Calculations on Na2Co2B12O21 (C2/c) with HSE06 hybrid DFT yield a calculated band-gap energy of 4.86 eV. Calculations on cubic Ca1 Cl6 Rb2 V1 (No. 225) with r²SCAN+U+rVV10 yield a V_zz(Rb) of 0.00 ×10²¹ V/m², a V_zz(Ca) of 0.00 ×10²¹ V/m², a V_zz(V) of 0.006 ×10²¹ V/m², a vanadium electric field gradient (EFG) asymmetry parameter of 0.00, an abs(C_Q) for V of 0.0078 MHz and a V NQR frequency ν_NQR (highest line) of 0.0017 MHz. With r²SCAN+rVV10, we obtain for PrCd(100) on a Ca₃Ti₂O₇(100) substrate a closest atomic contact across the interface of 2.31 Å and an interfacial dipole of 1.38 eV. Calculations on orthorhombic Ag5 Ga1 Pd2 (No. 55) with r2SCAN meta-GGA yield a L* value of 84, a CIE 1976 a* coordinate of 5, a b* value of 11 and a chroma (C*_ab) of 12. Calculations on orthorhombic Fe1 Mn5 (No. 65) with r2SCAN meta-GGA yield an average volume per atom of 13.6 Å³ per atom. Calculations on cubic terbium monosulfide (TbS) (No. 225) with r2SCAN meta-GGA (remark: without LO-TO splitting) yield a highest-frequency Γ mode without LO–TO splitting of 277 cm⁻¹. With r²SCAN+rVV10, we obtain for rhombohedral Sn1 Te4 Y2 (No. 166) a G-modulus of 17 GPa and an E of 42 GPa. With HSE06 hybrid DFT, we obtain for BiCrO3 (P21/c) a calculated band-gap energy of 2.86 eV. In experiments on BiCrO3 (monoclinic distorted perovskite, C2/c), the band gap is 1.4 eV (powder, soft X-ray emission and absorption).